Computed values

SnZn2SiP4 in I-4, No. 82 was studied in LDA, where its volume per atom equals 20.1 Å3/atom.

Within PBEsol, Ir2CoTi3Si3 in P3m1, No. 156 is found to have a volume per atom of 15.8 Å3/atom.

Within MACE-MPA-0 (machine-learned potential), VRbBr3 in P63/mmc, No. 194 (remark: not the ground state) is found to have a volume per atom of 32.8 Å3/atom. In the lab, it shows a volume of 29.85 Å³/atom (diffraction).

Within r2SCAN, BiMg2Se in R-3m, No. 166 is found to have a volume per atom of 23.8 Å3/atom.

Within PET-OMat-S (machine-learned potential), Al2NbTi in P4/mmm, No. 123 ((3,3) superlattice) is found to have a volume per atom of 16.6 Å3/atom.

ZnCoY2 in Amm2, No. 38 was studied in r2SCAN, where its volume per atom equals 22.0 Å3/atom.

Y2MnRuSi2 in P-4m2 was studied in r2SCAN, where its volume per atom equals 18.9 Å3/atom.

Sc2SnTe5 in Cm (no spin) was studied in r²SCAN+rVV10, where its volume per atom equals 30.8 Å3/atom.